* TeO2 (P-1, triclinic): r²SCAN+rVV10 shifted to the HSE06 gap static index of refraction (electronic only) 2.21, ε_∞ 4.87, n(589 nm) 2.29, birefringence in the long-wavelength limit 0.247, birefringence value (Δn) at λ = 589 nm 0.292, Abbe coefficient 19 [experiment: TeO2 (P41212): refractive index 2.26 (at 633 nm); TeO2 (alpha, tetragonal paratellurite, P41212): electronic permittivity 5.38 (single crystal, along c, 300 K, FT-IR reflectance); TeO2 (tellurite, Pbca): size of the birefringence 0.35 (single crystal, at 671 nm)]
* Sr4MgAu (P21/m): r²SCAN theoretical band gap in the presence of spin-orbit coupling 0.00 eV
* Pb2AuO2I (R-3m, rhombohedral): AM05 (remark: doubtful: it includes the strain energy of another functional's geometry) E_f -0.66 eV per atom
* CdZnSnSe4 (I-4): HSE06 E_f -0.62 eV per atom
* hexagonal La2O3 (P-3m1, trigonal), +3.6% shear strain between [11-20] and [1-100]: PET-MAD-S 1.6 (machine-learned potential) ΔE vs. the undeformed cell 2.325 meV per atom, shearing stress (τ) 1.268 GPa
* LaIrPdSn2 (P21/m, monoclinic), Mössbauer signal from 119Sn nuclei: r²SCAN mean isomer shift δ with respect to CaSnO3 or SnO2 1.63 mm/s
* SiClF3 (R3m, rhombohedral): r²SCAN+rVV10 E_f -2.91 eV per atom
* TlHgCl3 (Pnma, orthorhombic): r²SCAN+rVV10 phonon free energy F_ph(50 K) 17 meV per atom, phonon free energy F_ph(100 K) 8 meV per atom, phonon free energy F_ph(200 K) -25 meV per atom, phonon free energy F_ph(298 K) -69 meV per atom, phonon free energy F_ph(600 K) -249 meV per atom, phonon free energy F_ph(1000 K) -548 meV per atom
* CdGeAsP (I212121, orthorhombic), point defect Co(Ge): r²SCAN with HSE06 band edges (0/1+) CTL above the VBM 0.25 eV, (0/1+) CTL below the CBM 0.80 eV, (1−/0) CTL above the VBM 0.66 eV, (1−/0) CTL below the CBM 0.39 eV, (2−/1−) CTL above the VBM 0.71 eV, (2−/1−) CTL below the CBM 0.34 eV
* La4Pt3Ag (Pmm2): r²SCAN N(E_F) including spin-orbit coupling 0.77 per eV per atom
* PrBO3 (P21/m, monoclinic): HSE06 volume 12.5 Å^3/atom
* MoS3 (P4/ncc): HSE06+D3 theoretical band-gap energy 1.91 eV